First-principles data

- defect chalcopyrite CdIn2Te4 (space group I-4): r2SCAN+rVV10 volume 35.3 Å³ per atom [experiment: volume 34.10 Å³/atom (diffraction)]
- Na2TiSe3 (space group C2/c): r2SCAN+rVV10 energy of formation -1.30 eV per atom
- BMg2Ni3 (space group R-3m): r2SCAN meta-GGA elastic constant C33 285.3 GPa, elastic constant C44 63.52 GPa, Drude plasma energy (mean over directions) 4.055 eV, Drude plasma energy (in the basal plane) 3.050 eV, Drude plasma energy (along c) 5.544 eV, resistivity times mean free path, ρλ (mean over directions) 13.40 10⁻¹⁶ Ω m²
- gamma-CuTi (space group P4/nmm), -2.4% biaxial strain in the (110) plane: EAM (force field) energy relative to the unstrained cell 12.64 meV/atom, mean in-plane stress, positive in tension -6.046 GPa
- S8SiSn3 (space group C2/m), isolated sheet, 2 layers: HSE06@PBE computed smallest direct gap 2.004 eV
- Fe4KO7 (space group P312): r2SCAN meta-GGA density 4.05 g/cm³, energy above competing phases -22 meV/atom, cohesive energy 4.97 eV/atom, states at Fermi level 0.26 per eV per atom
- BaAuPb (space group P-6m2): DFT-LDA net moment 0.00 μB per atom
- silicon (111) surface strained by −1% with hydrogen on two thirds of its sites and SiH3 on the rest: DFT (PBEsol) grafting energy -0.0355 eV per site
- zavaritskite (BiFO), (001)-oriented surface: r2SCAN+rVV10 surface energy 0.37 J/m²
- O3SrTi (space group Amm2): DFT (PBE) (remark: without LO-TO splitting) top optical phonon 543 cm⁻¹ [experiment: O3SrTi (cubic perovskite, Pm-3m): highest zone-centre phonon 544 cm⁻¹ (single crystal, 300 K, infrared ellipsometry)]
- CuO2Sn (space group P4mm): DFT-LDA lowest optical phonon at the zone centre (negative if imaginary) 157.5 cm⁻¹
- AlOPSr (space group P6_3mc): r2SCAN meta-GGA density 3.46 g/cm³, energy above competing phases 18 meV/atom, cohesive energy 5.01 eV/atom
- MoNV (space group I4_1md): optB88-vdW density of states within about 0.2 eV of the Fermi level 0.490 states/eV per atom
- Al3Te5Tl (space group P2_1): r2SCAN+rVV10 net moment 0.00 μB per atom
- BaLaTi2O6 (space group Fm-3m): r2SCAN meta-GGA density 6.24 g/cm³, cohesive energy 6.71 eV/atom, states at Fermi level 0.27 per eV per atom
- K2NbO6Ta (space group Fm-3m): WC volume 12.7 Å³ per atom